DFT results

Crystal  Symmetry  System  Functional  Result  measured
monoclinic ClCuSe2  P21/c  -  r²SCAN+rVV10, averaged at 300 K  mean hole effective mass mh* 1.66 m_0  -
hexagonal Al2CeIr3  P6/mmm  -  PBE  formation energy -0.81 eV per atom  -
orthorhombic AgCa2Si3  Fmmm  -  r2SCAN  atomic volume 21.5 Å³/atom  volume 21.55 Å³/atom (diffraction)
RuCu2Al  Fm-3m  -  PET-OMAD-S (machine-learned potential)  stiffness matrix element C11 170.8 GPa; stiffness matrix element C12 187.8 GPa; stiffness matrix element C44 115.4 GPa  -
orthorhombic AuTeU  Pnma  -  r2SCAN  maximum local moment m_max 2.68 μB; magnetization 0.42 T; absolute value of the spin polarization at EF 97 %; lowest energy among non-FM spin configurations, referenced to FM 21 meV per magnetic atom  -
rhombohedral thallium bismuth sulfide  R-3m  -  PBEsol  atomic volume 26.1 Å³/atom  volume 26.59 Å³/atom (295 K, diffraction)
tetragonal ordered ZnS0.5Se0.5  P-4m2  +1.5% biaxial strain in the (001) plane  r²SCAN+D3(BJ)  atomic volume 20.9 Å³/atom  -
monoclinic thorium silicate  P21/c  temperature: 600  Boltzmann equation in r²SCAN  average lattice thermal conductivity at 600 K (r2SCAN) 2.2 W m⁻¹ K⁻¹; lowest principal lattice thermal conductivity at 600 K from the phonon Boltzmann equation with r2SCAN force constants 1.96 W m⁻¹ K⁻¹; lattice thermal conductivity anisotropy ratio κ_max/κ_min at 600 K (BTE, r2SCAN) 1.31; r2SCAN Boltzmann-equation mean phonon linewidth relative to frequency at 600 K 3.9 %; relative coherence contribution to the lattice thermal conductivity at 600 K (BTE, r2SCAN) 27 %  -
tetragonal In4PdPt  P4/mmm  -  r2SCAN  width of the hyperbolic energy window 0.00 eV; chroma √(a*² + b*²) 17; lightness index L* 81; a* (+ red, − green) 14; yellowness (b*) 9; lowest principal plasma energy 7.83 eV  -
tetragonal AlRhRuTa  P4mm  -  PET-OMat-S (machine-learned potential)  lowest zone-centre optic mode frequency (negative when imaginary) 117.6 cm-1  -
rhombohedral rubidium hexafluorophosphate  R-3  -  PBE  net spin moment 0.00 μB/atom  -
hexagonal PRuTa  P-62m  no spin  r2SCAN  volumetric mass density 12.34 g cm⁻³; cohesive energy Ec 6.63 eV per atom; total density of states (TDOS) at EF 0.98 per eV per atom  -
zinc-blende CdS  F-43m  -  LDA  atomic volume 24.0 Å³/atom  volume 24.81 Å³/atom (diffraction)
orthorhombic AcS3Y  Pnma  -  r2SCAN  volumetric mass density 5.43 g cm⁻³; energy above the convex hull of competing phases 16 meV atom⁻¹; cohesive energy Ec 5.78 eV per atom  -
rhombohedral potassium niobate  -  at 2 GPa  PBEsol  volumetric strain -1.389 %  -
tetragonal Mg4P2Te  I-4m2  -  HSE06  calculated direct band gap 2.52 eV; volumetric mass density 2.71 g cm⁻³; energy above the convex hull of competing phases 77 meV atom⁻¹  -
orthorhombic Hg2O4Si  Fddd  -  r²SCAN+rVV10  electron density-of-states effective mass 0.47 m_0; minimum directional electron effective mass 0.27 m_0; largest principal value of the conduction-band effective mass tensor 0.75 m_0; interband spacing to the next-higher band at the electron band edge 2.74 eV; valence-band DOS effective mass 2.34 m_0; hole effective mass in the lightest direction 1.10 m_0  -
monoclinic titanium azide trichloride  Cm  -  r²SCAN+rVV10  atomic volume 19.0 Å³/atom  -
anti-CdI2-type silver subfluoride  -  -  PBEsol  formation energy -0.66 eV per atom  formation enthalpy -211 kJ/mol (298.15 K)
hexagonal Au2InSn  P-6m2  -  PBEsol  lowest zone-centre optic mode frequency (negative when imaginary) 57.75 cm-1; phonon-induced electrical resistivity parallel to the basal plane at 300 K 10.11 μΩ-cm; e-ph resistivity at 300 K (I ∥ c) 16.93 μΩ-cm; λe-ph 0.454; electronic mean free path at T = 300 K 10.99 nm  -
orthorhombic IrPTe (001)  Pbca  -  r²SCAN+rVV10  surface semilocal ionization energy 5.14 eV; surface χ (semilocal DFT) 3.93 eV  -
CaHgCd  P-62m  -  PET-OMAD, quasi-harmonic to first order, on a structure that the potential relaxed and DFT didn't  mean linear thermal expansivity at 300 K calculated with a machine-learned force field (MLFF) 28.0 ppm/K; linear thermal expansion coefficient along the a axis at 300 K from a machine-learning potential -1.1 ppm/K; b-axis CTE at 300 K (ML potential) -1.1 ppm/K; thermal expansion coefficient along the c axis at 300 K from a machine-learned potential 86.4 ppm/K  -
tetragonal GaMo2Nb  P42/mmc  -  r2SCAN  fraction of incident solar radiation absorbed by a flat surface 38 %; plasmonic figure of merit −ε′/ε″ at 633 nm 0.00; 633 nm reflectivity 56 %; visible light transmittance of a film 10 nm thick 16 %; reflectance difference between polarizations at 633 nm 1 points; average interband ε2 from 800 to 2500 nm 59.5  -
tetragonal strontium molybdate  -  -  the RPA on formation and cohesion (on PBEsol's orbitals)  RPA-calculated E_form -2.62 eV per atom; E_coh (RPA) 5.54 eV per atom  formation enthalpy -370 kcal/mol, or -2.67 eV/atom (298 K)